First-principles data

| Compound | Symmetry | System | experimental value | Method | Result |
|---|---|---|---|---|---|
| hexagonal Sc2Ru12P7 | P-6, hexagonal | temperature: 300 | - | self-consistent phonons (a learned potential corrected by r2SCAN, on DFT's structure as the potential relaxed it when warm) | S_vib (300 K, SCPH, r2SCAN-corrected MLIP) 531 J/(mol K); SCPH stabilisation temperature with a machine-learned force field corrected to the r2SCAN level 0.0 K; lattice anharmonicity σ at 300 K (SCPH with an r²SCAN-corrected force field, zero-point effects omitted) 0.16 |
| orthorhombic GeOsSe | Pmn21, orthorhombic | temperature: 300 | - | self-consistent phonons (a learned potential corrected by r2SCAN+rVV10, on DFT's structure as the potential relaxed it when warm) | S_vib (300 K, SCPH, r2SCAN-corrected MLIP) 89.1 J/(mol K); SCPH stabilisation temperature with a machine-learned force field corrected to the r2SCAN level 0.0 K; lattice anharmonicity σ at 300 K (SCPH with an r²SCAN-corrected force field, zero-point effects omitted) 0.15 |
| Zn4Al | R-3m | temperature: 300 | - | self-consistent phonons (a learned potential corrected by r2SCAN, on DFT's structure as the potential relaxed it when warm) | S_vib (300 K, SCPH, r2SCAN-corrected MLIP) 189.5 J/(mol K); SCPH stabilisation temperature with a machine-learned force field corrected to the r2SCAN level 0.0 K; lattice anharmonicity σ at 300 K (SCPH with an r²SCAN-corrected force field, zero-point effects omitted) 0.35 |
| cubic La6MgIn | Fm-3m, cubic | temperature: 300 | - | self-consistent phonons (a learned potential corrected by r2SCAN, on DFT's structure as the potential relaxed it when warm) | S_vib (300 K, SCPH, r2SCAN-corrected MLIP) 430.4 J/(mol K); SCPH stabilisation temperature with a machine-learned force field corrected to the r2SCAN level 0.0 K; lattice anharmonicity σ at 300 K (SCPH with an r²SCAN-corrected force field, zero-point effects omitted) 0.33 |
| orthorhombic Ca2PF | Pmmn, orthorhombic | - | - | self-consistent phonons (a learned potential corrected by r2SCAN, on DFT's structure as the potential relaxed it when warm) | S_vib (300 K, SCPH, r2SCAN-corrected MLIP) 109.2 J/(mol K); SCPH lattice vibrational free energy at 300 K (r2SCAN-corrected machine-learned force field) -0.5 meV atom⁻¹; equilibrium volume at 300 K (SCPH, r2SCAN-corrected MLIP) 21.51 Å³/atom; vibrational anharmonicity σ at 300 K calculated by SCPH with an r2SCAN-corrected machine-learning force field 0.25 |
| trigonal Cu2Mg5Cd3I18 | P321, trigonal | temperature: 300 | - | self-consistent phonons (a learned potential corrected by r2SCAN+rVV10, on DFT's structure as the potential relaxed it when warm) | S_vib (300 K, SCPH, r2SCAN-corrected MLIP) 1305 J/(mol K); SCPH stabilisation temperature with a machine-learned force field corrected to the r2SCAN level 0.0 K; lattice anharmonicity σ at 300 K (SCPH with an r²SCAN-corrected force field, zero-point effects omitted) 0.33 |
| tetragonal Ca2AuIn8 | P4/mmm, tetragonal | temperature: 300 | - | self-consistent phonons (a learned potential corrected by r2SCAN, on DFT's structure as the potential relaxed it when warm) | S_vib (300 K, SCPH, r2SCAN-corrected MLIP) 521 J/(mol K); lattice anharmonicity σ at 300 K (SCPH with an r²SCAN-corrected force field, zero-point effects omitted) 0.31 |
| monoclinic HfP2O7 | P21/c, monoclinic | temperature: 300 | - | self-consistent phonons (a learned potential corrected by r2SCAN, on DFT's structure as the potential relaxed it when warm) | S_vib (300 K, SCPH, r2SCAN-corrected MLIP) 160 J/(mol K); SCPH stabilisation temperature with a machine-learned force field corrected to the r2SCAN level 0.0 K; lattice anharmonicity σ at 300 K (SCPH with an r²SCAN-corrected force field, zero-point effects omitted) 0.19 |
| SrO2 | I4/mmm | temperature: 300 | standard entropy = 13 cal/(mol K) (single crystal, 298 K) | self-consistent phonons (a learned potential corrected by r2SCAN, on DFT's structure as the potential relaxed it when warm) | S_vib (300 K, SCPH, r2SCAN-corrected MLIP) 79.5 J/(mol K); SCPH stabilisation temperature with a machine-learned force field corrected to the r2SCAN level 0.0 K; lattice anharmonicity σ at 300 K (SCPH with an r²SCAN-corrected force field, zero-point effects omitted) 0.44 |
| rhombohedral Sc2SbS | R-3m, rhombohedral | temperature: 300 | - | self-consistent phonons (a learned potential corrected by r2SCAN, on DFT's structure as the potential relaxed it when warm) | S_vib (300 K, SCPH, r2SCAN-corrected MLIP) 123.2 J/(mol K); SCPH stabilisation temperature with a machine-learned force field corrected to the r2SCAN level 0.0 K; lattice anharmonicity σ at 300 K (SCPH with an r²SCAN-corrected force field, zero-point effects omitted) 0.21 |
| tetragonal AgGaS2 | - | - | standard entropy = 145.1 J/(mol K) (298 K, EMF), volume = 21.30 Å³/atom (diffraction) | self-consistent phonons (a learned potential corrected by r2SCAN, on DFT's structure as the potential relaxed it when warm) | S_vib (300 K, SCPH, r2SCAN-corrected MLIP) 136.0 J/(mol K); SCPH lattice vibrational free energy at 300 K (r2SCAN-corrected machine-learned force field) -21.4 meV atom⁻¹; equilibrium volume at 300 K (SCPH, r2SCAN-corrected MLIP) 21.70 Å³/atom; vibrational anharmonicity σ at 300 K calculated by SCPH with an r2SCAN-corrected machine-learning force field 0.267 |
| orthorhombic CsTlP2S6 | Imm2, orthorhombic | temperature: 300 | - | self-consistent phonons (a learned potential corrected by r2SCAN, on DFT's structure as the potential relaxed it when warm) | S_vib (300 K, SCPH, r2SCAN-corrected MLIP) 361 J/(mol K); SCPH stabilisation temperature with a machine-learned force field corrected to the r2SCAN level 0.0 K; lattice anharmonicity σ at 300 K (SCPH with an r²SCAN-corrected force field, zero-point effects omitted) 0.26 |
| hexagonal NaTaS2 | P63/mmc, hexagonal | temperature: 300 | - | self-consistent phonons (a learned potential corrected by r2SCAN, on DFT's structure as the potential relaxed it when warm) | S_vib (300 K, SCPH, r2SCAN-corrected MLIP) 102.0 J/(mol K); SCPH stabilisation temperature with a machine-learned force field corrected to the r2SCAN level 0.0 K; lattice anharmonicity σ at 300 K (SCPH with an r²SCAN-corrected force field, zero-point effects omitted) 0.14 |